[r2SCAN+rVV10] cubic CdS(110)/orthorhombic MgTe2O5(110) junction, lattice match 2: ideal work of separation (W_sep) = 0.542 J m⁻², shortest interatomic distance across the interface = 2.39 Å, interface dipole barrier = 0.673 eV
[r2SCAN] α-Al2O3 in R-3c, complex of a Zr-for-Al substitution and a N-for-O substitution: metastable ε(2+/3+) − E_v = -0.29 eV
[HSE06] tetragonal NbV5C4 in P4/m: computed bandgap energy = 0.00 eV
[r2SCAN] tetragonal ScTa2Fe3 in P4/mmm: N_3d(E_F) of Sc in states/(eV·Sc atom) = 0.30, N_5d(E_F) of Ta in states/(eV·Ta atom) = 0.45, N_3d(E_F) of Fe in states/(eV·Fe atom) = 0.42
[PBEsol+U+SOC] rhombohedral DyCsSe2 in R-3m, in the DyTlSe2 lattice: maximum local spin moment = 4.853 μ_B, maximum absolute site-resolved orbital moment m_orb = 1.364 μ_B
[r2SCAN] orthorhombic TiTaB3 in Cmcm: ρλ figure of merit along the worst transport axis = 25.2 ×10⁻¹⁶ Ω m²
[r2SCAN+rVV10] orthorhombic SrSe2 in Pnma: elastic stiffness constant C44 = 30.0 GPa, elastic stiffness constant C55 = 32.4 GPa, elastic stiffness constant C66 = 47.1 GPa
[r2SCAN] tetragonal Ba2MgIn3Ge4 in P-4m2: N_5d(E_F) of Ba in states/(eV·Ba atom) = 0.19, N_5s(E_F) of In in states/(eV·In atom) = 0.085, N_5p(E_F) of In in states/(eV·In atom) = 0.18, N_4s(E_F) of Ge in states/(eV·Ge atom) = 0.048, N_4p(E_F) of Ge in states/(eV·Ge atom) = 0.24
[r2SCAN] ScVRu2 in Fm-3m: volume = 14.6 Å3/atom
[r2SCAN] tetragonal ordered Hf2Sn0.5Si0.5 in P4/mcc: number of 5d electrons per hafnium atom in filled states = 3.1, E_F-referenced center of mass of the occupied Hf 5d partial DOS = -1.60 eV, number of 5s electrons per tin atom in filled states = 1.2, E_F-referenced center of mass of the occupied Sn 5s partial DOS = -8.30 eV, number of 5p electrons per tin atom in filled states = 3.0, E_F-referenced center of mass of the occupied Sn 5p partial DOS = -3.35 eV
[r2SCAN] orthorhombic Li2CaGeSe2S2 in Fmm2: electron band mass = 0.43 m_e
[PBEsol] monoclinic CsLiMgS2 in C2/m: lowest q = 0 optical phonon frequency ν_opt (minus sign if imaginary) = 43.50 1/cm
[SCAN] monoclinic Pd2As3N in P2_1 (remark: doubtful: it includes the strain energy of another functional's geometry): PdN2–PdAs2 mixing energy (Pa-3 endmembers as reference) = 200.4 meV/atom
[r2SCAN] pyrochlore Dy2Ti2O7: bulk modulus B_0 = 208 GPa; vs experiment: bulk modulus 197 GPa (single crystal, resonant ultrasound spectroscopy)
[r2SCAN] triclinic NaLiCuOF2 in P1: crystal density = 3.77 g/cm^3, decomposition energy (negative if stable) = 57 meV/atom, cohesion energy = 4.10 eV atom⁻¹
[r2SCAN] Ca2Co2GaC in Immm: elastic stiffness constant C11 = 160 GPa, elastic stiffness constant C12 = 78.5 GPa, elastic stiffness constant C13 = 29.2 GPa, elastic stiffness constant C22 = 217 GPa, elastic stiffness constant C23 = 18.4 GPa, elastic stiffness constant C33 = 117 GPa
[LDA] RuSnSe, (010) thin film, ≈9-Å-thick layer, indices in the ordered crystal's lattice basis: workfunction = 4.53 eV
[r2SCAN] Gd5Tc2O12 in C2/m, 155Gd Mössbauer spectrum: average Mössbauer isomer shift (IS) referenced to a source in a matrix of SmPd3 = 0.52 mm/s
[PET-OMAD-S (machine-learned potential)] Ta3AlC2 MAX phase, +0.5% strain applied along the [0001] axis (remark: without LO-TO splitting): highest Γ-point phonon frequency = 654 1/cm
[r2SCAN] triclinic Zn7Ge(SH)8Cl8 in P1: crystal density = 2.68 g/cm^3, decomposition energy (negative if stable) = 25 meV/atom, cohesion energy = 2.85 eV atom⁻¹
[PBEsol with spin–orbit coupling] hexagonal Ni2HfSb in P6_3/mmc: superconducting gap Δ = 0.055 meV, London magnetic penetration depth = 73 nm, superconducting coherence length = 810 nm, phonon-enhanced Sommerfeld coefficient = 9.2 mJ/(K² mol of formula units), electronic density of states N(E_F) for both spin directions = 0.69 per eV per atom, plasma energy ħω_p = 3.2 eV
[HSE06] MgGexSi1−xAs2 (x = 0.25) in I-42d, random solid solution: computed band gap with SOC = 1.79 eV
[r2SCAN] triclinic Ag5In2Sn2 in P-1: Fermi-level DOS including spin-orbit effects = 0.29 per eV per atom
[r2SCAN+U+rVV10] monoclinic KCdTiCl6 in C2/c: volume = 27.6 Å3/atom